First-principles data

Compound, Space group, Case, Method, Remark, Result, measured
antiperovskite SnCe3N, -, -, DFT-r2SCAN, -, formation energy per atom -1.12 eV per atom, -
Zn4NaP3, P4/mmm, -, r2SCAN+rVV10, -, calculated density 4.18 g/cm3; decomposition energy (negative if stable) 78 meV per atom; cohesive energy 2.61 eV per atom, -
OsMg2H6, P-3m1, -, DFT-HSE06, -, theoretical Eg^dir 4.12 eV, -
BaSrS2, R-3m, -, "a calculation of effective masses (r2SCAN on HSE06's structure, without spin-orbit coupling)", -, smallest principal effective mass of holes 0.96 m_e; hole effective mass in the heaviest direction 1.04 m_e; VB1–VB2 splitting at the VBM 0.02 eV; minimum same-k energy spacing from the lowest conduction band to the next near the conduction band minimum in r²SCAN 2.85 eV; closest approach in energy of the top valence band to the next lower band around the VBM 0.00 eV, -
Mn2O5As, C2/c, -, r2SCAN+U, -, calculated density 4.56 g/cm3; decomposition energy (negative if stable) 34 meV per atom, -
antifluorite Mg2Si, -, -, DFT-r2SCAN, -, mean atomic volume 21.1 Å³/atom, volume = 21.22 Å³/atom (diffraction)
Fe4Ag3CaO12, Im-3, -, DFT-r2SCAN, -, theoretical Eg 0.00 eV, -
SnZrS4, I-4, -, DFT-PBEsol, -, C33 27.69 GPa; C44 9.19 GPa; Poisson's ratio (Voigt–Reuss–Hill average) 0.269; longitudinal sound velocity vl (polycrystalline) 2.336 km s⁻¹; aggregate shear-wave velocity VS 1.314 km s⁻¹; Debye temperature derived from elastic moduli 143.6 K, -
Ni3Li5N3, P-62m, -, r2SCAN+rVV10, -, formation energy per atom -0.41 eV per atom, -
BaBiO2Cl, Cmcm, -, G0W0 from r2SCAN (with r2SCAN's spin-orbit coupling added), -, theoretical smallest direct gap from G0W0 with spin-orbit coupling 4.76 eV; theoretical difference between the direct and fundamental band gaps (G0W0+SOC) 0.03 eV, -
Ag3O, P6322, -, DFT-r2SCAN, -, lowest plasma frequency ωp along any direction 2.06 eV; max. eigenvalue of the ωp tensor 4.01 eV; rms electron velocity at the Fermi level 5.76 10⁵ m/s; ρ0λ 37.6 10⁻¹⁶ Ω m²; ρ × λ (best axis) 20.5 10⁻¹⁶ Ω m²; highest ρλ among the transport axes 64.6 10⁻¹⁶ Ω m², -
ZrVP, Pnma, -, DFT-PBE, -, calculated density 6.24 g/cm3; decomposition energy (negative if stable) -118 meV per atom; cohesive energy 6.16 eV per atom; density of states at the Fermi energy 0.52 per eV per atom, -
rhombohedral NbKO3, -, under biaxial strain of +2% in the (0001) plane, DFT-HSE06, -, theoretical Eg (direct) 5.097 eV, -
Zr3HfN4, P4/mmm, -, SevenNet-0 (machine-learned potential), -, mean atomic volume 12.1 Å³/atom, -
Ca(OH)2, P-3m1, -, DFT-HSE06, -, theoretical Eg^dir 5.88 eV; calculated density 2.20 g/cm3; decomposition energy (negative if stable) -46 meV per atom, "density = 2240 kg/m³ (hexagonal, 298 K)"
TiSi3Ru4, Im-3m, -, PET-OMAD-S (machine-learned potential), -, formation energy per atom -0.83 eV per atom, -
ZrCa2Te4, Cmmm, -, r2SCAN+rVV10, -, mean atomic volume 34.1 Å³/atom, -
IrRu, P-6m2, under biaxial strain of -2.4% in the (0001) plane, CHGNet 0.3.0 (machine-learned potential), -, strain energy Es 18.08 meV per atom; mean biaxial stress (tension positive) -9.575 GPa, -
MoTaSe4, Cm, "sheet, number of layers: 5", r2SCAN+rVV10, doubtful, energy of cleavage 0.45 J m-2, -
AlCo2Ta, P4/mmm, -, DFT-PBEsol, -, intrinsic resistivity at 300 K 16.9 μΩ-cm, -
Nd2AgRbSe4, Cmcm, -, DFT-PBE, -, mean atomic volume 29.9 Å³/atom, -
Rb2TeI4Cl2, I4/mmm, -, DFT-r2SCAN, -, net magnetization 0.00 μB per atom, -
AlScO3, R-3, -, DFT-r2SCAN, -, ε(0) 14.9, -
Ba2HgAs2, Pmmn, "gap: HSE06, wavelength: 1310, thickness: 500", "r2SCAN with independent particles and HSE06's gap, at long wavelengths", -, zero-frequency IPA refractive index n(0) 3.34; static birefringence Δn (IPA) 0.907, -
rock-salt HfN, Fm-3m, under biaxial strain of -1.2% in the (110) plane, DFT-PBEsol, -, mean atomic volume 11.2 Å³/atom, unstrained HfN (Fm-3m): volume = 11.53 Å³/atom (diffraction)
CaCN2, R-3m, at 2 GPa, DFT-r2SCAN, -, directionally averaged hole effective mass (harmonic mean) 0.844 m_e, -
NaGeNbO5, P21/c, -, DFT-r2SCAN, -, high-frequency dielectric constant 3.82, -
WC-type MoP, -, -, DFT-PBE, -, mean atomic volume 14.6 Å³/atom, volume = 14.35 Å³/atom (diffraction)
CaGa2, R-3m, -, AM05, -, mean atomic volume 23.8 Å³/atom, -
Rb2KCoF6, Fm-3m, no spin, r2SCAN+U, -, mean atomic volume 16.3 Å³/atom, -
Eu2SiO4, C222_1, -, r2SCAN+rVV10, -, formation energy per atom -3.23 eV per atom, -
YBiTe3, R3m, -, r2SCAN+rVV10, -, mean atomic volume 34.5 Å³/atom, -